First-principles data

Task: estimate the r2SCAN+U and HSE06 result for FeCuBaF<sub>7</sub> (Cc, #9).
Answer: elastic constant (C11) 120 GPa, elastic constant (C12) 41.1 GPa, elastic constant (C13) 48.0 GPa, elastic constant (C22) 105 GPa, elastic constant (C23) 56.4 GPa and elastic constant (C33) 82.0 GPa

Q: What does r2SCAN meta-GGA give for CrN (I4/m)?
A: The elastic constant (C16) is 7.4 GPa.

Task: estimate the r2SCAN meta-GGA result for Pt<sub>3</sub>Sc<sub>2</sub>Ge<sub>2</sub> (Pbam, #55).
Answer: elastic constant (C44) 82.7 GPa, elastic constant (C55) 86.4 GPa and elastic constant (C66) 87.3 GPa

Task: estimate the r2SCAN+rVV10 result for Zr<sub>2</sub>BiSe<sub>6</sub> (C2/m, #12).
Answer: elastic constant (C46) 14.2 GPa

Task: estimate the r2SCAN+U result for CrP<sub>2</sub>O<sub>6</sub> (C2/c, #15).
Answer: elastic constant (C46) -23.4 GPa

Q: What does r2SCAN meta-GGA give for Pt<sub>4</sub>Ca<sub>2</sub>GeSi<sub>3</sub> (P-4m2, #115)?
A: The elastic constant (C11) is 193 GPa, the elastic constant (C12) is 76.5 GPa, the elastic constant (C13) is 123 GPa, the elastic constant (C33) is 203 GPa, the elastic constant (C44) is 53.8 GPa and the elastic constant (C66) is 5.8 GPa.

Q: What does r2SCAN+rVV10 give for TiTeS (P3m1, #156)?
A: The elastic constant (C11) is 103 GPa, the elastic constant (C12) is 25.7 GPa, the elastic constant (C13) is 10.3 GPa, the elastic constant (C33) is 38.5 GPa, the elastic constant (C44) is 11.4 GPa and the elastic constant (C14) is -3.7 GPa.

Task: estimate the r2SCAN meta-GGA result for AlInPd<sub>6</sub> (P4/mmm, #123).
Answer: elastic constant (C11) 193 GPa, elastic constant (C12) 159 GPa, elastic constant (C13) 158 GPa, elastic constant (C33) 194 GPa, elastic constant (C44) 76.0 GPa and elastic constant (C66) 77.9 GPa

Task: estimate the r2SCAN+rVV10 result for Sr<sub>3</sub>SbP (P2<sub>1</sub>/c, #14).
Answer: elastic constant (C44) 22.7 GPa, elastic constant (C55) 15.8 GPa, elastic constant (C66) 19.8 GPa, elastic constant (C15) -1.0 GPa, elastic constant (C25) -1.2 GPa and elastic constant (C35) -5.8 GPa

Task: estimate the r2SCAN+rVV10 result for C<sub>16</sub>H<sub>12</sub>Cd<sub>3</sub>N<sub>2</sub>O<sub>16</sub> (P-1, #2).
Answer: elastic constant (C24) 2.4 GPa, elastic constant (C25) -0.5 GPa, elastic constant (C26) 11.2 GPa, elastic constant (C34) -4.8 GPa, elastic constant (C35) -5.0 GPa and elastic constant (C36) 9.1 GPa

Q: What does r2SCAN+U and HSE06 give for Cr<sub>2</sub>MgGe<sub>4</sub>O<sub>12</sub> (C2, #5)?
A: The elastic constant (C44) is 56.4 GPa, the elastic constant (C55) is 79.8 GPa, the elastic constant (C66) is 88.9 GPa, the elastic constant (C15) is 21.3 GPa, the elastic constant (C25) is -15.5 GPa and the elastic constant (C35) is 0.3 GPa.

Q: What does r2SCAN meta-GGA give for Ti2Ni-type RhHf<sub>2</sub>?
A: The elastic constant (C11) is 223 GPa, the elastic constant (C12) is 117 GPa and the elastic constant (C44) is 49.8 GPa.

Q: What does r2SCAN+rVV10 give for C3H14FGe2InN2O7 (P-1)?
A: The elastic constant (C44) is 15.9 GPa, the elastic constant (C55) is 11.6 GPa, the elastic constant (C66) is 19.6 GPa, the elastic constant (C14) is 0.9 GPa, the elastic constant (C15) is 5.5 GPa and the elastic constant (C16) is -1.6 GPa.

Q: What does r2SCAN meta-GGA give for zinc-blende boron phosphide (F-43m, #216)?
A: The elastic constant (C11) is 361 GPa, the elastic constant (C12) is 73.5 GPa and the elastic constant (C44) is 197 GPa.
In the lab, BP (F-43m) shows a C11 of 315 GPa (293 K), a C12 of 100 GPa (293 K) and a C44 of 160 GPa (293 K).

Q: What does r2SCAN+rVV10 give for C<sub>7</sub>H<sub>5</sub>KO<sub>5</sub>S (P-1, #2)?
A: The elastic constant (C44) is 12.1 GPa, the elastic constant (C55) is 13.7 GPa, the elastic constant (C66) is 5.2 GPa, the elastic constant (C14) is -3.6 GPa, the elastic constant (C15) is -2.4 GPa and the elastic constant (C16) is -1.1 GPa.

Q: What does r2SCAN meta-GGA give for ytterbium selenite fluoride (Yb(SeO<sub>3</sub>)F) (P2<sub>1</sub>/c, #14)?
A: The elastic constant (C11) is 222 GPa, the elastic constant (C12) is 34.2 GPa, the elastic constant (C13) is 35.0 GPa, the elastic constant (C22) is 113 GPa, the elastic constant (C23) is 33.5 GPa and the elastic constant (C33) is 143 GPa.

Task: estimate the r2SCAN meta-GGA result for GaAg<sub>2</sub>CaF<sub>8</sub> (P2/m, #10).
Answer: elastic constant (C46) 4.9 GPa

Q: What does r2SCAN+U give for MnSeO<sub>4</sub>·H<sub>2</sub>O (C2/c, #15)?
A: The elastic constant (C44) is 17.5 GPa, the elastic constant (C55) is 28.2 GPa, the elastic constant (C66) is 14.8 GPa, the elastic constant (C15) is -23.0 GPa, the elastic constant (C25) is -8.2 GPa and the elastic constant (C35) is -7.8 GPa.

Task: estimate the r2SCAN+rVV10 result for Sn<sub>3</sub>CoTe (P2<sub>1</sub>, #4).
Answer: elastic constant (C11) 133 GPa, elastic constant (C12) 36.2 GPa, elastic constant (C13) 44.6 GPa, elastic constant (C22) 88.7 GPa, elastic constant (C23) 52.7 GPa and elastic constant (C33) 97.0 GPa

Q: What does r2SCAN meta-GGA give for Sc2RuAl3 (R-3m)?
A: The elastic constant (C11) is 211 GPa, the elastic constant (C12) is 73.8 GPa, the elastic constant (C13) is 69.8 GPa, the elastic constant (C33) is 248 GPa, the elastic constant (C44) is 89.2 GPa and the elastic constant (C14) is 12.7 GPa.

Task: estimate the r2SCAN+U result for CrMnLa<sub>2</sub>O<sub>6</sub> (P-1, #2).
Answer: elastic constant (C11) 298 GPa, elastic constant (C12) 122 GPa, elastic constant (C13) 132 GPa, elastic constant (C22) 230 GPa, elastic constant (C23) 101 GPa and elastic constant (C33) 295 GPa

Task: estimate the r2SCAN meta-GGA result for AuY<sub>4</sub>Se<sub>3</sub> (Cmmm, #65).
Answer: elastic constant (C44) 23.6 GPa, elastic constant (C55) 64.9 GPa and elastic constant (C66) 26.2 GPa

Task: estimate the r2SCAN meta-GGA result for Al<sub>3</sub>Pd<sub>2</sub>RhHf<sub>3</sub> (P-62m, #189).
Answer: elastic constant (C11) 187 GPa, elastic constant (C12) 154 GPa, elastic constant (C13) 128 GPa, elastic constant (C33) 216 GPa and elastic constant (C44) 75.2 GPa

Q: What does r2SCAN meta-GGA give for AgPdO(PO4) (P-1)?
A: The elastic constant (C11) is 211 GPa, the elastic constant (C12) is 101 GPa, the elastic constant (C13) is 78.7 GPa, the elastic constant (C22) is 125 GPa, the elastic constant (C23) is 71.3 GPa and the elastic constant (C33) is 157 GPa.

Q: What does r2SCAN meta-GGA give for Sr2InRhO6 (P21/c)?
A: The elastic constant (C11) is 222 GPa, the elastic constant (C12) is 121 GPa, the elastic constant (C13) is 122 GPa, the elastic constant (C22) is 219 GPa, the elastic constant (C23) is 99.9 GPa and the elastic constant (C33) is 248 GPa.

Task: estimate the r2SCAN+U result for V<sub>4</sub>CrNiO<sub>12</sub> (P1, #1).
Answer: elastic constant (C11) 118 GPa, elastic constant (C12) 53.3 GPa, elastic constant (C13) 59.6 GPa, elastic constant (C22) 143 GPa, elastic constant (C23) 41.1 GPa and elastic constant (C33) 126 GPa

Q: What does r2SCAN meta-GGA give for Ir<sub>2</sub>BaGeB (I4mm, #107)?
A: The elastic constant (C11) is 226 GPa, the elastic constant (C12) is 86.2 GPa, the elastic constant (C13) is 46.9 GPa, the elastic constant (C33) is 102 GPa, the elastic constant (C44) is 39.8 GPa and the elastic constant (C66) is 110 GPa.

Task: estimate the r2SCAN+U result for CaU(PO4)2 (Pnma).
Answer: elastic constant (C44) 58.4 GPa, elastic constant (C55) 53.3 GPa and elastic constant (C66) 13.4 GPa

Q: What does r2SCAN meta-GGA give for Ca2ZnBiN (P4/mmm)?
A: The elastic constant (C11) is 117 GPa, the elastic constant (C12) is 18.2 GPa, the elastic constant (C13) is 52.6 GPa, the elastic constant (C33) is 127 GPa, the elastic constant (C44) is 59.5 GPa and the elastic constant (C66) is 39.3 GPa.

Task: estimate the r2SCAN meta-GGA result for orthorhombic BaCaAl4O8 (Imm2).
Answer: elastic constant (C44) 58.2 GPa, elastic constant (C55) 55.3 GPa and elastic constant (C66) 42.6 GPa

Task: estimate the r2SCAN+rVV10 result for rock-salt rubidium iodide.
Answer: elastic constant (C11) 33.2 GPa, elastic constant (C12) 2.4 GPa and elastic constant (C44) 2.7 GPa
Experimentally, RbI (Fm-3m) has a C11 of 25.85 GPa (rock salt, single crystal), a C12 of 3.82 GPa (cubic, single crystal, 300 K) and a C44 of 2.78 GPa (on a single crystal).

Task: estimate the r2SCAN meta-GGA result for cubic cobalt diselenide.
Answer: elastic constant (C11) 163 GPa, elastic constant (C12) 57.3 GPa and elastic constant (C44) 57.8 GPa